{"formula": "Ca2Pd3", "sg": "Immm, #71", "xc": "r2SCAN", "density [g/cm³]": 6.33, "energy above competing phases [meV/atom]": 7, "cohesive energy [eV/atom]": 3.98, "states at Fermi level [per eV per atom]": 0.31}
{"formula": "Lu3Pt5Sn2", "sg": "P63/mmc", "xc": "r2SCAN", "formation energy [eV per atom]": -1.04}
{"formula": "LiNiIn2", "sg": "Fm-3m, #225", "xc": "r2SCAN+rVV10", "formation energy [eV per atom]": -0.27}
{"formula": "rock-salt CaO", "sg": "Fm-3m, #225", "observed": "highest zone-centre phonon 311 cm⁻¹", "xc": "PBEsol", "remark": "without LO-TO splitting", "highest zone-center phonon frequency [cm⁻¹]": 277}
{"formula": "WRu2Al", "sg": "Fm-3m, #225", "xc": "PBEsol", "bulk modulus [GPa]": 278}
{"formula": "rock-salt AgBr", "sg": "Fm-3m, #225", "case": "P = 8 GPa", "observed": "AgBr (phase not stated) at ambient pressure: smallest direct gap 4.44 eV (4.2 K, exciton peak plus binding energy, optical absorption)", "xc": "HSE06", "calculated smallest direct gap [eV]": 4.306}
{"formula": "Mo3WSe8", "sg": "Imm2", "case": "+3.6% biaxial strain in the (010) plane", "xc": "PET-OMat-S+D3(BJ) (machine-learned potential)", "energy relative to the unstrained cell [meV/atom]": 32.19, "mean in-plane stress, positive in tension [GPa]": 6.920}
{"formula": "CsPdTlAs2", "sg": "Cmcm, #63", "xc": "HSE06", "calculated band gap [eV]": 0.84}
{"formula": "3R-NbS2", "case": "atomically thin sheet, 1-layer", "xc": "PBE+D3(BJ)", "cleavage energy [J/m²]": 0.55}
{"formula": "TiW2MoC4", "sg": "P63/mmc, #194", "xc": "r2SCAN", "formation energy [eV per atom]": -0.40}
{"formula": "RaHCl", "sg": "P4/nmm", "xc": "LDA", "net magnetic moment [μB per atom]": 0.00}
{"formula": "SrCd", "sg": "Pm-3m", "case": "+3.38% shear strain between [001] and [110]", "xc": "SevenNet-0 (machine-learned potential)", "energy relative to the unstrained cell [meV/atom]": 1.367, "shear stress [GPa]": 0.383}
{"formula": "Ca2LaMg4Ge4", "sg": "Immm, #71", "case": "(011) facet", "xc": "r2SCAN", "work function [eV]": 2.40}
{"formula": "wurtzite AlN", "sg": "P63mc, #186", "case": "+2% (0001) biaxial strain, out-of-plane dimension fixed", "observed": "unstrained AlN (2H, P63mc): band gap 6.2 eV (direct)", "xc": "GW (G0W0@PBEsol)", "calculated smallest direct gap [eV]": 5.328}
{"formula": "BaFe4InO7", "sg": "Imm2, #44", "xc": "r2SCAN+U", "volume [Å³ per atom]": 13.5}
{"formula": "LiCoAs", "sg": "F-43m, #216", "xc": "r2SCAN", "calculated least direct gap [eV]": 0.56}
{"formula": "NbMoO5(OH)", "sg": "Pc, #7", "xc": "r2SCAN", "electronic permittivity by r2SCAN": 4.91}
{"formula": "Sr4SeO3", "sg": "Pm-3m", "xc": "PBE", "transverse speed of sound in a polycrystal [km/s]": 3.053, "elastic Debye temperature [K]": 360.6}
{"formula": "NaMgAs", "sg": "P4/nmm", "case": "+1% biaxial strain in the (001) plane", "xc": "PBEsol", "lowest optical phonon at the zone centre (negative if imaginary) [cm⁻¹]": 81.82, "mean lattice thermal conductivity at 300 K [W/(m K)]": 2.142, "lattice thermal conductivity across the c axis at 300 K [W/(m K)]": 2.509, "lattice thermal conductivity along the c axis at 300 K [W/(m K)]": 1.408, "mean lattice thermal conductivity at 300 K with a single isotope of each element [W/(m K)]": 2.178}
{"formula": "CsTiF5", "sg": "P4/mmm, #123", "xc": "PBEsol", "density [g/cm³]": 3.37}
{"formula": "LaYNiMnO6", "sg": "Pc", "xc": "r2SCAN", "density [g/cm³]": 6.47, "energy above competing phases [meV/atom]": 18, "cohesive energy [eV/atom]": 6.13}
{"formula": "Ag6ZnTl", "sg": "P4/mmm", "xc": "PET-OMAD-S (machine-learned potential)", "lowest optical phonon at the zone centre (negative if imaginary) [cm⁻¹]": 57.62}
{"formula": "CaPtAl", "sg": "Pnma, #62", "xc": "r2SCAN", "density [g/cm³]": 7.29, "cohesive energy [eV/atom]": 4.82, "states at Fermi level [per eV per atom]": 0.421}
{"formula": "BaTe3", "sg": "P-421m, #113", "xc": "r2SCAN+rVV10", "Debye mean of the sound speeds [km/s]": 1.97, "highest sound speed in any direction [km/s]": 3.35, "lowest sound speed in any direction [km/s]": 1.25, "acoustic impedance of a polycrystal [MRayl]": 18.6, "least lattice thermal conductivity at 300 K by Cahill's model [W/(m K)]": 0.34}
{"formula": "CsRb2HfF7", "sg": "P4/mbm, #127", "xc": "r2SCAN", "net magnetic moment [μB per atom]": 0.00}
{"formula": "Ba2SrPuO6", "sg": "P21/c, #14", "xc": "r2SCAN", "volume [Å³ per atom]": 17.1}
{"formula": "K2In7", "sg": "P-3m1, #164", "xc": "anisotropic Eliashberg theory in PBEsol", "superconducting temperature by anisotropic Eliashberg theory [K]": 2.6}
{"formula": "WAlGe", "sg": "P3212", "xc": "r2SCAN", "net magnetic moment [μB per atom]": 0.00}
{"formula": "NbSnS2Se2", "sg": "Cm, #8", "case": "atomically thin sheet, 2 layers thick", "xc": "PBE+D3(BJ)", "cleavage energy [J/m²]": 0.46}
{"formula": "VMnCo3Sn", "sg": "P3m1, #156", "xc": "r2SCAN", "formation energy [eV per atom]": -0.15}
{"formula": "BaCuFeSe3", "sg": "C2221, #20", "xc": "r2SCAN", "volume [Å³ per atom]": 25.0}
{"formula": "3C-SiC", "sg": "F-43m", "case": "+1.5% biaxial strain in the (110) plane", "observed": "unstrained SiC (zincblende, F-43m): electron mass 0.31 m_e", "xc": "PBE", "mean electron effective mass [electron masses]": 0.30}